| Element | Electron affinity (eV) |
|---|---|
| gold | 2.31 |
| iron | 0.15 |
| indium | 0.38 |
| lutetium | 0.24 |
| astatine | 2.42 |
| terbium | 0.13 |